By experiment, one obtains for In2S3 (I41/amd, 298 K) a formation enthalpy of -360 kJ/mol.
Measurements on SmRh2 (Fd-3m, by direct synthesis calorimetry) yield a formation enthalpy of -197 kJ/mol.
Measurements on FeSe2 (Pnnm, at 298 K) yield a formation enthalpy of -109 kJ/mol.
Measurements on Cu2Se (P21/c, powder, 298.15 K) yield a formation enthalpy of -59.31 kJ/mol.